Calculated properties

* MnCoRb₂S₄ in Fddd: HSE06 computed band-gap energy 0.71 eV
* potassium acid fluoride in R-3m: PBEsol volume 16.9 Å3/atom; vs observed: KHF2 (I4/mcm): volume = 13.68 Å³/atom (diffraction)
* Al₂Ti₆C in P-3m1: r2SCAN principal plasma energy ratio ħω_p,mid/ħω_p,max 0.57, solar absorptance of a flat surface 45 %, visible light transmittance of a film 200 nm thick 0.00 %, LSPR quality factor −ε′/ε″ (λ = 555 nm) 0.00, reflectance at 555 nm 50 %, reflectance difference between polarizations at 555 nm 5 points
* Sn₄Ag₄Sr₃ in Immm: r2SCAN ratio of absorption cross-section to particle volume for a small sphere suspended in water at wavelengths of 400 to 700 nm 15 μm²/μm³, ratio of absorption cross-section to particle volume for a small sphere suspended in water at wavelengths of 700 to 1350 nm 11 μm²/μm³
* Mo₃Se₂S₄ in P-6m2: r2SCAN+rVV10 number of electrons in occupied 4d states per Mo atom 5.2, VBM-referenced center of mass of the occupied Mo 4d partial DOS -3.38 eV, number of electrons in occupied 4p states per Se atom 4.2, VBM-referenced center of mass of the occupied Se 4p partial DOS -3.29 eV, number of electrons in occupied 3p states per S atom 4.3, VBM-referenced center of mass of the occupied S 3p partial DOS -3.93 eV
* CuAu-ordered InGaP2 in P-4m2, interstitial H: r2SCAN with HSE06 band edges transition level ε(+1/-1) measured from the VBM 1.18 eV, transition level ε(+1/-1) measured down from the CBM 0.57 eV
* BaCN2 in R-3c: r2SCAN+rVV10 W_ad on Ag(111) (r²SCAN+rVV10) 0.64 J m-2, excess energy per unit area of the interface with silver (111) at the r²SCAN+rVV10 level 0.84 J m-2, ratio of work of adhesion to work of cohesion for the interface with Ag(111) (DFT, r2SCAN+rVV10) 0.27
* TlCu₂Ni₄Mo in I-4m2: r2SCAN Wulff-shape surface energy Σγ_hkl A_hkl/ΣA_hkl 0.82 J m-2, dominant facet family's share of the equilibrium crystal shape (ECS) area 68 %, flatness of the crystal's equilibrium form 4.38, elongation of the equilibrium morphology 1, particle sphericity from the Wulff construction 0.66, formation energy ΔE_f for a 5 nm crystallite 0.191 eV/atom
* LiBeBO3 in P-1: r2SCAN average Li vibrational frequency ω_av 430 cm⁻¹, average Be vibrational frequency ω_av 663 cm⁻¹, average B vibrational frequency ω_av 920 cm⁻¹, average O vibrational frequency ω_av 538 cm⁻¹
* Rh₄LaBa in F-43m, (111) surface plane, top layer a half layer of Rh, then Ba and, on the other side, top layer a half layer of Rh, then La: r2SCAN surface energy γ̄ (mean of top and bottom surfaces) 1.20 J m-2, mean tensile surface stress averaged over in-plane directions 2.7 N/m
* ScLaO₂Se in Cmcm: MACE-MPA-0 (machine-learned potential) lowest q = 0 optical phonon frequency ν_opt (minus sign if imaginary) 60.65 cm⁻¹
* Fe₄CoMgO₈ in R3m: r2SCAN+U shifted to the HSE06 gap computed onset–gap separation (E_onset − E_gap) 0.87 eV, optical absorption edge at 10 μm⁻¹ (direct transitions only) 3.74 eV, coefficient of direct absorption for 589 nm light 0.00 per μm, ideal solar cell efficiency for a 0.5 μm thick absorber with direct absorption only 3.5 %
* NiCoTi in P-3m1: r2SCAN absolute value of the nuclear quadrupole coupling constant of cobalt 68.5 MHz, highest-frequency Co NQR line 14.7 MHz
* Ni₃LaB in Imma: r2SCAN shear modulus G 50 GPa, Young's modulus 134 GPa
* Zn₂Cu₃Ca₄P₅ in P6₃/mmc: HSE06 + SOC undoped thermopower S at 300 K with relaxation time inversely proportional to the DOS 943 μV K⁻¹, undoped thermopower S at 600 K with relaxation time inversely proportional to the DOS 524 μV K⁻¹, undoped thermopower S at 900 K with relaxation time inversely proportional to the DOS 368 μV K⁻¹
* HgGe₂S₂ in R-3m: r2SCAN+rVV10 hole effective mass m_h* in the (001) plane 0.54 mₑ, m*_h,∥c 0.43 mₑ